First-principles data

According to DFT (PBEsol), cubic Zr2Ru6B (Fm-3m) has a calculated density of 10.46 g/cm^3, a signed distance to the hull of all other phases (positive above) of 73 meV per atom and an electronic DOS g(E_F) of 1.12 per eV per atom.
At the r2SCAN meta-GGA level, Ca2CuAl7 (P-4m2) shows a B_0 of 65 GPa.
According to r2SCAN+rVV10, orthorhombic HgBiAs (Cmcm) has a 44 component of the elastic stiffness tensor in Voigt notation of 2.9 GPa, a 55 component of the elastic stiffness tensor in Voigt notation of 13.2 GPa and a 66 component of the elastic stiffness tensor in Voigt notation of 19.8 GPa.
According to r2SCAN with HSE06 band edges, substitutional Ge on the P site in rhombohedral B6P (R-3m) has an E(0/−) - E_VBM of 0.87 eV and an E_CBM - E(0/−) of 2.34 eV.
At the r2SCAN meta-GGA level, YZrS (P4/nmm) shows a Bader volume averaged over Y sites of 15.9 Å3, a Bader volume averaged over Zr sites of 26.5 Å3 and a Bader volume averaged over S sites of 25.7 Å3.
According to r2SCAN meta-GGA, orthorhombic CsUOsO6 (Imma) has a Curie-Weiss temperature θ_CW of -510 K.
At the r2SCAN meta-GGA level, RhPdSn2 (Pmc21) (remark: metallic, and in good metals electrons carry most of the heat) shows a ratio of bulk modulus to shear modulus of 2.87, a speed of sound (longitudinal) of 4.17 km/s, a speed of sound (transverse waves) of 2.04 km/s, a Debye sound velocity v_D of 2.29 km/s, a Debye temperature θ_D of 255 K and a theoretical minimum κ_L of 0.64 W/(m K).
According to r2SCAN meta-GGA, La2Co2Rh3B4 (Fmmm) has a Co–B nearest-neighbor distance of 2.01 Å, a Rh–B nearest-neighbor distance of 2.18 Å and a La–B nearest-neighbor distance of 2.88 Å.
According to r2SCAN meta-GGA, trigonal La2Ga6Al (P-3m1) has a mass of Mg taken up in step 1 relative to initial sample mass of 1.5 %.
At the r2SCAN+SOC level, electrons in scheelite-type BaMoO4 (I41/a) shows a Seebeck coefficient (1e+18 cm⁻³ doping, 600 K) of -803 uV/K, a Seebeck coefficient (1e+19 cm⁻³ doping, 600 K) of -605 uV/K, a Seebeck coefficient (1e+20 cm⁻³ doping, 600 K) of -407 uV/K and a Seebeck coefficient (1e+21 cm⁻³ doping, 600 K) of -215 uV/K.
According to HSE06 hybrid DFT, rhombohedral ordered Cd0.25Zn0.75S0.5Te0.5 (R3m) has a calculated lowest direct band-gap energy E_dir of 0.713 eV.
Measurements on unstrained BeO (wurtzite, P63mc) find a band gap of 10.6 eV. According to WC, wurtzite BeO (under biaxial strain of +2% in the (10-10) plane, other dimensions fixed) has a calculated band gap of 6.95 eV.
According to r2SCAN+U, AgCu(SO4)2 (R-3) has an average spin moment per Cu atom including induced moments of 2 μB.
As measured, Cu4O3 (I41/amd) has a density of 6.04 g/cm³ (paramelaconite, tetragonal). According to r2SCAN+U+rVV10, paramelaconite (Cu4O3) has a calculated density of 6.10 g/cm^3 and a signed distance to the hull of all other phases (positive above) of 8 meV per atom.
According to r2SCAN+rVV10, Ba5Pb2I2 (Cmce) has an electric field gradient V_zz at Pb of 15.6 ×10²¹ V/m², a η of the EFG at Pb of 0.54, an electric field gradient V_zz at I of -2.37 ×10²¹ V/m², a η of the EFG at I of 0.53, an absolute value of eQV_zz/h at the iodine nucleus of 39.4 MHz and an I NQR frequency ν_NQR (highest line) of 11.3 MHz.
At the r2SCAN+rVV10 level, monoclinic MnSn2Te4 (C2/m) (evaluated at temperature T = 300 K) shows a lattice contribution to the thermal conductivity of 1.0 W/(m K), a lattice thermal conductivity κ_pure of isotopically pure material of 1.0 W/(m K), a κ_lat (grain size 100 nm) of 0.81 W/(m K), a thermal diffusivity due to phonons of 0.77 mm²/s, an isochoric volumetric heat capacity of 1.35 MJ/(m³ K) and a heat-capacity-weighted phonon–phonon linewidth in per cent of frequency of 3.8.
As measured, HfO2 (phase not stated) has a band gap of 5.5 eV (bulk). According to GLLB-SC, ferroelectric orthorhombic HfO2 has a calculated band gap of 7.46 eV.
At the r2SCAN meta-GGA level, triclinic Mg5In6 (P-1) shows a modulus of elasticity in shear of 17.6 GPa, a Young's modulus E of 46.6 GPa, a Poisson's ratio of 0.33, a calculated density of 5.11 g/cm^3, a bulk modulus −V(∂P/∂V) of 44.5 GPa and a universal elastic anisotropy index of 0.29.
According to HSE06 with spin-orbit coupling where it matters, at 300 K, LiGa3Sb2S2 (P-4m2) (carriers: holes) has a density of states effective mass of holes calculated with the HSE06 hybrid functional of 0.33 m_e.
At the r2SCAN meta-GGA level, orthorhombic KSrNbVO6 (Fddd) shows a calculated direct gap E_g^dir of 0.20 eV and a calculated SOC-corrected band gap of 0.20 eV.
At the r2SCAN+U level, rhombohedral MnMoF6 (R-3) shows an effective density of states at the valence band edge at 300 K of 1e+21 per cm³, a separation of the two highest valence bands in the VBM spin channel of 0.00 eV and an absolute VBM↑–VBM↓ separation of 0.03 eV.
At the r2SCAN meta-GGA level, tetragonal Nb2Te (P4/nmm) shows a superconducting gap Δ of 1.6 meV, a relative variation of the superconducting energy gap Δ of 53 %, a superconducting London penetration depth of 120 nm, a ξ of 14 nm, an electronic specific heat coefficient γ including electron-phonon enhancement of 14 mJ/(K² mol of formula units) and a total density of states at E_F (spin up + spin down) of 0.93 per eV per atom.
At the r2SCAN+rVV10 shifted to the HSE06 gap level, triclinic C15H12O7 (P-1) shows an energy at which direct absorption first reaches 1 per micrometre of 3.53 eV, a calculated energy difference ΔE (absorption onset minus band gap) of 0.01 eV, an energy at which direct absorption first reaches 10 per micrometre of 3.71 eV, a direct contribution to the absorption coefficient at 589 nm of 0.00 per μm and a limiting efficiency of a 0.5-micrometre-thick solar cell based on the direct absorption spectrum of 1.1 %.
At the r2SCAN meta-GGA level, triclinic K2Zn(NH2)4 (P-1) shows a 1s-projected electron count per H site in the occupied bands of 0.4 and a hydrogen 1s band centre (filled states only, valence band top at zero) of -6.07 eV.